{"compound": "ordered MgMnS1.5Se0.5", "space_group": "Cm", "system": "+3% uniaxial strain parallel to [001]", "method": "hybrid DFT (HSE06)", "volume [A^3/atom]": 23.5}
{"compound": "Zr2AlAs", "space_group": "Amm2", "method": "DFT (r2SCAN)", "As quadrupolar coupling magnitude [MHz]": 31.4, "highest ν_NQR(As) [MHz]": 15.7}
{"compound": "SrCaZn", "space_group": "P4/nmm", "method": "AM05", "formation energy from the elements [eV atom⁻¹]": -0.05}
{"compound": "ZrPdSr2O6", "space_group": "P21/c", "system": "Sr vacancy migration, ion charge: 2, path: the easiest that leads in all three directions", "method": "r²SCAN on a learned potential's paths", "3D migration barrier [eV]": 3.33}
{"compound": "Al3PtPd", "space_group": "P3m1", "method": "DFT (r2SCAN)", "shear modulus G [GPa]": 80.0, "Young's modulus [GPa]": 205, "Poisson ratio (ν)": 0.28, "theoretical density [g/cm3]": 7.98, "bulk modulus −V(∂P/∂V) [GPa]": 154, "universal anisotropy index A^U": 0.10}
{"compound": "AlMnPt2", "space_group": "P4/mmm", "method": "DFT (r2SCAN)", "single-crystal elastic constant C11 [GPa]": 324, "single-crystal elastic constant C12 [GPa]": 76.3, "single-crystal elastic constant C13 [GPa]": 155, "single-crystal elastic constant C33 [GPa]": 274, "single-crystal elastic constant C44 [GPa]": 102, "single-crystal elastic constant C66 [GPa]": 69.5}
{"compound": "VBa5N5", "space_group": "C2/m", "method": "r²SCAN+rVV10", "density of electronic states at ε_F [per eV per atom]": 0.098}
{"compound": "Ag3Ni5", "space_group": "Cmmm", "system": "at the lattice parameters of Pd5Ag3", "method": "DFT (r2SCAN)", "⟨d_NN⟩ [angstrom]": 2.732, "⟨d_NN⟩ (Ni site, 12-fold coordination) [angstrom]": 2.804}
{"compound": "Fe3Al4N5", "space_group": "C222", "method": "DFT (r2SCAN)", "compression modulus [GPa]": 180}
{"compound": "V2ZnO6", "space_group": "Pbcn", "system": "missing Zn atom", "method": "r²SCAN with HSE06 band edges", "remark": "further charges may be stable", "number of singly occupied orbitals in the +4 charge state": 0.00, "number of singly occupied orbitals in the +2 charge state": 2, "number of singly occupied orbitals in the -2 charge state": 0.00}
{"compound": "Sn2Zn2Eu", "space_group": "P4/nmm", "method": "DFT (r2SCAN)", "number of electrons in occupied 5s states per Sn atom": 1.5, "DOS-weighted average of E − E_F over occupied Sn 5s states [eV]": -7.77, "number of electrons in occupied 5p states per Sn atom": 3.4, "DOS-weighted average of E − E_F over occupied Sn 5p states [eV]": -3.09}
{"compound": "arupite (Ni3(PO4)2·8H2O)", "method": "r²SCAN+U+rVV10", "Pugh ratio (K/G)": 1.71, "compressional wave velocity [km s⁻¹]": 5.88, "transverse elastic wave velocity v_t [km s⁻¹]": 3.37, "mean sound speed [km s⁻¹]": 3.75, "θ_Debye [K]": 566, "κ_min [W/mK]": 1.8}
{"compound": "SrSi7P10", "space_group": "P1", "system": "P vacancy, site 1a at 0.55 0.16 0.91, in the growth that favours it most", "method": "r²SCAN with HSE06 band edges", "defect formation energy E^f for a mid-gap Fermi level [eV]": 1.19}
{"compound": "Mn2Pd8Sb", "space_group": "C2/m", "method": "DFT (r2SCAN)", "resistivity–mean free path product along the worst axis [×10⁻¹⁶ Ω m²]": 32.5}
{"compound": "Rb6Te5Se", "space_group": "P31m", "method": "vdW-DF2", "remark": "doubtful: the cell and its end members may not have kept one structure", "energy of mixing ΔE_mix (reference states: RbSe and RbTe, both in space group P-62m) [meV atom⁻¹]": 1.553}
{"compound": "SnPtSe4", "space_group": "C2/m", "system": "conduction-band electrons", "method": "r²SCAN + spin-orbit coupling", "remark": "The undoped crystal's own electrons and holes change the coefficient by 10 μV/K or more up to 10¹⁸ per cm³ at 600 K and up to 10¹⁹ at 900 K, and the second set's often at heavier doping and lower temperature too. Those values hang on the gap, and on giving electrons and holes the same relaxation time. r2SCAN usually makes a gap too narrow. HSE06 gives these bands a gap of 0.99 eV", "Seebeck coefficient S at T = 300 K and doping concentration 1e+18 cm⁻³ [μV K⁻¹]": -592, "Seebeck coefficient S at T = 300 K and doping concentration 1e+19 cm⁻³ [μV K⁻¹]": -395, "Seebeck coefficient S at T = 300 K and doping concentration 1e+20 cm⁻³ [μV K⁻¹]": -211, "Seebeck coefficient S at T = 300 K and doping concentration 1e+21 cm⁻³ [μV K⁻¹]": -86}
{"compound": "ZnMgCdSSe2", "space_group": "Cc", "system": "-1.5% uniaxial strain parallel to [010]", "method": "hybrid DFT (HSE06)", "computed band-gap energy [eV]": 2.69}
{"compound": "BiNa", "space_group": "P4/mmm", "method": "r²SCAN+rVV10", "compression modulus [GPa]": 34}
{"compound": "Al2MnCa2Si4BO16", "space_group": "P-1", "method": "r²SCAN+U", "formation energy relative to the convex hull [meV atom⁻¹]": 77, "theoretical density [g/cm3]": 3.30}
{"compound": "Al2GeTe", "space_group": "I-42d", "method": "r²SCAN, from the elastic constants", "polycrystalline longitudinal sound velocity [km s⁻¹]": 5.02, "polycrystalline shear wave velocity v_s [km s⁻¹]": 2.88, "elastic Debye temperature [K]": 316}
{"compound": "Zr2Y2O7", "space_group": "Fd-3m", "method": "DFT (r2SCAN)", "Y-site V_zz [×10²¹ V/m²]": -9.89, "Y quadrupolar asymmetry parameter η_Q": 0.00, "Zr-site V_zz [×10²¹ V/m²]": 17.0, "Zr quadrupolar asymmetry parameter η_Q": 0.00, "Zr quadrupolar coupling magnitude [MHz]": 72.5, "highest ν_NQR(Zr) [MHz]": 21.7}
{"compound": "SnGaBaH", "space_group": "P3m1", "method": "DFT (r2SCAN)", "ω_LO,max [1/cm]": 1292}
{"compound": "SnNaS2", "space_group": "R-3m", "method": "DFT (r2SCAN)", "compression modulus [GPa]": 47}
{"compound": "CuLaSrS3", "space_group": "Pnma", "method": "DFT (r2SCAN)", "shear modulus G [GPa]": 37.5, "Young's modulus [GPa]": 95.1, "Poisson ratio (ν)": 0.27, "theoretical density [g/cm3]": 4.77, "bulk modulus −V(∂P/∂V) [GPa]": 68.2, "universal anisotropy index A^U": 0.16}
{"compound": "Na4Mn3CrSe8", "space_group": "R-3m", "method": "DFT (r2SCAN)", "number of electrons in occupied 3d states per Mn atom": 5.3, "DOS-weighted average of E − E_F over occupied Mn 3d states [eV]": -3.45, "number of electrons in occupied 3d states per Cr atom": 4.7, "DOS-weighted average of E − E_F over occupied Cr 3d states [eV]": -2.49, "number of electrons in occupied 4p states per Se atom": 4.9, "DOS-weighted average of E − E_F over occupied Se 4p states [eV]": -2.89}
{"compound": "Sn2InAg", "space_group": "P4/mmm", "system": "[100]–[001] shear strain: +4.5%", "method": "TM", "N(E) within ~0.2 eV of E_F [states/eV per atom]": 0.390, "Fermi velocity averaged over the Fermi surface [10⁵ m/s]": 9.528, "τ [GPa]": 0.583}
{"compound": "geikielite (TiMgO3)", "system": "-3% uniaxial strain parallel to [0001]", "expt.": "unstrained TiMgO3 (geikielite, R-3): band gap = 3.7 eV", "method": "hybrid DFT (HSE06)", "computed band-gap energy [eV]": 5.20}
{"compound": "CdCuAgSiSe4", "space_group": "I-4", "method": "HSE06 + spin-orbit coupling", "S_a (undoped, 900 K) [μV K⁻¹]": -523, "thermoelectric power of the undoped crystal parallel to the c axis at 900 K [μV K⁻¹]": -543}
{"compound": "wolframite WNiO4", "expt.": "formation enthalpy = -1127 kJ/mol", "method": "r²SCAN+U", "formation energy from the elements [eV atom⁻¹]": -1.94}
{"compound": "Ca2Rh3O8", "space_group": "C2/m", "method": "hybrid DFT (HSE06)", "maximum absolute local magnetic moment on Rh (atomic-sphere integration) [μB]": 0.55, "maximum absolute local magnetic moment on O (atomic-sphere integration) [μB]": 0.27}
{"compound": "Pd2Cs3Br7", "space_group": "I4/mmm", "method": "r²SCAN+rVV10 shifted to the HSE06 gap", "computed absorption onset energy minus bandgap [eV]": 0.39, "direct absorption onset at α = 10 μm⁻¹ [eV]": 1.62, "direct absorption coefficient at 589 nm [per μm]": 70, "theoretical maximum power conversion efficiency of a 0.5 μm thick solar cell from direct absorption [%]": 21.1}
{"compound": "RhV", "space_group": "Pmma", "method": "RPA@PBEsol", "remark": "doubtful: it includes the strain energy of another functional's geometry", "formation energy from the elements [eV atom⁻¹]": -0.37}